Calculated properties

| Formula | Space group | experiment | Functional | Result |
|---|---|---|---|---|
| hexagonal lanthana | - | a = 3.93, c = 6.12 Å (powder X-ray diffraction) | RPBE | cell parameter a 3.964 Å; unit-cell parameter c 6.289 Å |
| La6CTe5 | C2/m | - | r²SCAN+rVV10 | elastic modulus c11 100 GPa; elastic modulus c12 35.4 GPa; elastic modulus c13 48.6 GPa; elastic modulus c22 99.3 GPa; elastic modulus c23 46.8 GPa; elastic modulus c33 83.5 GPa |